lead hafnate in Pnma, orthorhombic by r2SCAN+rVV10 -> V/N 14.6 Å^3/atom; vs experimental value: PbHfO3 (Pbam): volume = 14.12 Å³/atom (diffraction)
silver lithium antimonide AgLi₂Sb in Fm3̄m, cubic by DFT (LDA) (remark: doubtful: the cell's symmetry or starting geometry may have kept it from a lower structure) -> density of states within about 0.4 eV of the Fermi energy 0.249 states/eV per atom